First-principles data

Formula & Symmetry & Case & Method & Result & measured \\
\hline
1T-TaSe2 & P-3m1 & - & r2SCAN+rVV10 & unscreened plasma energy of free electrons 4.46 eV; least unscreened plasma energy over polarisations 2.33 eV; lowest plasmon 21.02 eV; plasmonic quality −ε1/ε2 at 633 nm 0.24; sunlight absorbed by an opaque piece 54 % & TaSe2 (P63/mmc): plasma energy = 0.746 eV (along c, from the spectral weight below 2,000 cm⁻¹, by infrared reflectivity, on a single crystal) \\
Ag1 Y2 & Cmcm & - & r2SCAN & mean Bader charge (Ag) -1.83 e & - \\
B2 Ru3 U1 & P6/mmm & - & LDA & density of states within about 0.2 eV of the Fermi level 0.745 states/eV per atom; spin polarisation near the Fermi level 14.56 %; largest spin moment on one atom 1.273 μB & - \\
CsPbYI6 & P312 & - & r2SCAN+rVV10 & mean Bader charge (Cs) 0.84 e; mean Bader charge (Pb) 1.03 e; mean Bader charge (Y) 1.99 e; mean Bader charge (I) -0.64 e & - \\
rock-salt lanthanum mononitride & - & - & r2SCAN+rVV10 & longitudinal speed of sound 5.82 km/s; transverse speed of sound 3.27 km/s; Debye temperature 410 K & Debye temperature = 300 K (B1, calorimetric, computed per mole of metal atoms, not per mole of all atoms, low-temperature specific heat) \\
Ba4 Br1 I4 P1 & C2/m & -0.8% equibiaxial strain in (100) & PBEsol & energy relative to the unstrained cell 0.737 meV/atom; mean in-plane stress, positive in tension -0.344 GPa & - \\
Y6FeIn2 & P-62m & neutral Y vacancy (14-fold site), 27-atom cell & r2SCAN & density of states within about 0.4 eV of the Fermi level 0.852 states/eV per atom; spin polarisation near the Fermi level 14.70 %; net spin moment of the cell 2.075 μB; largest spin moment on one atom 2.571 μB & - \\
Ac1 Hg1 I1 O6 & P312 & neutral interstitial H, 27-atom cell, chemical potentials of the pure elements & SevenNet-0 (machine-learned potential) & formation energy 1.58 eV & - \\